La2Zr2O7 in Fd-3m, Zr-site Al, in the growth that favours it most by r2SCAN with HSE06 band edges → energy of defect formation with the Fermi level at the gap centre 0.95 eV
NaLa2IrO6 in P21/c by r2SCAN → C44 62.2 GPa, C55 43.2 GPa, C66 66.4 GPa, C15 6.7 GPa, C25 -8.6 GPa, C35 8.7 GPa
Nb2Fe3Ge in P63/mmc by r2SCAN+rVV10 → total magnetic moment per atom 0.00 μB/atom
KNO3 in R3m, conduction-band electrons by HSE06 + SOC → S (900 K, doping 1e+18 cm⁻³) -768 μV K⁻¹, S (900 K, doping 1e+19 cm⁻³) -570 μV K⁻¹, S (900 K, doping 1e+20 cm⁻³) -372 μV K⁻¹, S (900 K, doping 1e+21 cm⁻³) -181 μV K⁻¹
KBa2InBr6 in R3 by HSE06 → electron effective mass 1.12 m_0
CdI2-type VTe2 by HSE06+D3(BJ) → volume 23.8 Å^3/atom; vs observed: VTe2 (C2/m): volume 24.47 Å³/atom (diffraction)
SrMgAu2Ga2 in P-3m1 by SevenNet-0 (machine-learned potential) → volume 22.0 Å^3/atom
huntite-type TbAl3(BO3)4, at 600 K by r2SCAN → κL 5.1 W m⁻¹ K⁻¹, isotopically pure κph 5.1 W m⁻¹ K⁻¹, phonon thermal conductivity for a grain size of 100 nm 4.6 W m⁻¹ K⁻¹, lattice heat diffusivity 1.3 mm²/s, CV/V 3.80 MJ/(m³ K), heat-capacity-weighted anharmonic linewidth (% of frequency) 2.4
SrBiBS4 in C2/m, free holes by HSE06 + SOC → S (600 K, doping 1e+18 cm⁻³) 585 μV K⁻¹, S (600 K, doping 1e+19 cm⁻³) 388 μV K⁻¹, S (600 K, doping 1e+20 cm⁻³) 202 μV K⁻¹, S (600 K, doping 1e+21 cm⁻³) 72 μV K⁻¹
ScIr2Si2 in P4/nmm by r2SCAN → ρλ along the worst axis 41.5 ×10⁻¹⁶ Ω m²
Ba2YGaTe5 in Cmc21 by r2SCAN+rVV10 → average volume of barium atoms by Bader partitioning 28.3 Å^3, average volume of yttrium atoms by Bader partitioning 16.6 Å^3, average volume of gallium atoms by Bader partitioning 18.1 Å^3, average volume of tellurium atoms by Bader partitioning 45.4 Å^3
wurtzite MnO by r2SCAN+U → theoretical band gap Eg 1.08 eV; vs observed: MnO (Fm-3m): band gap 4.13 eV (powder, UV-vis spectroscopy)
KSr2PuBr8 in P2/m by r2SCAN+U → volume 38.4 Å^3/atom
Bi2Sb2S3 in R-3m by HSE06 + SOC → undoped electrical conductivity over relaxation time at 300 K 0.073 ×10¹⁸ per Ω m s, undoped electrical conductivity over relaxation time at 600 K 1.4 ×10¹⁸ per Ω m s, undoped electrical conductivity over relaxation time at 900 K 4.7 ×10¹⁸ per Ω m s
Ni4Zn3Sn in Pmmn by r2SCAN → total magnetic moment per atom 0.00 μB/atom
YRh2GeAs in I4mm by r2SCAN → lowest q = 0 optical phonon frequency ν_opt (minus sign if imaginary) 112.6 cm-1